Calculated properties

Na2ZnBr2I2 in P1 by DFT (PBEsol) (remark: without LO-TO splitting) → highest phonon wavenumber at q = 0 (without LO–TO splitting) 204 cm^-1
C₂₈H₁₂F₄N₄O₂S₂ in #2, pressure: 3 GPa by rVV10 (remark: without LO-TO splitting) → highest phonon wavenumber at q = 0 (without LO–TO splitting) 3148 cm^-1
RbMgAs3O6 in R3 by r2SCAN meta-GGA (remark: without LO-TO splitting) → highest phonon wavenumber at q = 0 (without LO–TO splitting) 872 cm^-1
NiAl₄ in #166 by DFT (PBEsol) (remark: without LO-TO splitting) → highest phonon wavenumber at q = 0 (without LO–TO splitting) 333 cm^-1
Cu₃AsSe₂S₂ in #5 by r2SCAN meta-GGA (remark: without LO-TO splitting) → highest phonon wavenumber at q = 0 (without LO–TO splitting) 301 cm^-1
BaZn₃In₂O₇ in #186 by r2SCAN meta-GGA (remark: has imaginary modes; without LO-TO splitting) → highest phonon wavenumber at q = 0 (without LO–TO splitting) 646 cm^-1
KNa₂PO₃S in #8, ε_biax = -1.5% in the (001) plane, all other strains zero by r2SCAN meta-GGA (remark: without LO-TO splitting) → highest phonon wavenumber at q = 0 (without LO–TO splitting) 1061 cm^-1
MoN in P63/mmc, -1.2% biaxial strain in the (10-10) plane by DFT (PBEsol) (remark: without LO-TO splitting) → highest phonon wavenumber at q = 0 (without LO–TO splitting) 640 cm^-1
VW in Fd-3m by DFT-LDA (remark: without LO-TO splitting) → highest phonon wavenumber at q = 0 (without LO–TO splitting) 297 cm^-1
La₃ScAl₂O₉ in #164 by r2SCAN meta-GGA (remark: has imaginary modes; without LO-TO splitting) → highest phonon wavenumber at q = 0 (without LO–TO splitting) 822 cm^-1
CaBi₂SnO₆ in #146, +1% strain along [112̄0], no Poisson relaxation by r2SCAN meta-GGA (remark: without LO-TO splitting) → highest phonon wavenumber at q = 0 (without LO–TO splitting) 616 cm^-1
NaScCl₄ in #60 by r2SCAN+rVV10 (remark: without LO-TO splitting) → highest phonon wavenumber at q = 0 (without LO–TO splitting) 383 cm^-1
LiYCl4 in C2/m by r2SCAN+D3(BJ) (remark: without LO-TO splitting) → highest phonon wavenumber at q = 0 (without LO–TO splitting) 312 cm^-1
cubic gallium mononitride, pressure: 12 GPa by PET-OMat-S (machine-learned potential) (remark: without LO-TO splitting) → highest phonon wavenumber at q = 0 (without LO–TO splitting) 563 cm^-1 [experiment: GaN (F-43m) at ambient pressure: highest zone-centre phonon 552 cm⁻¹]
RuRhCo₆ in #25 by MACE-MPA-0 (machine-learned potential) (remark: without LO-TO splitting) → highest phonon wavenumber at q = 0 (without LO–TO splitting) 268 cm^-1
Zn₂Cr₂O₇ in #15 by r2SCAN+U (remark: without LO-TO splitting) → highest phonon wavenumber at q = 0 (without LO–TO splitting) 943 cm^-1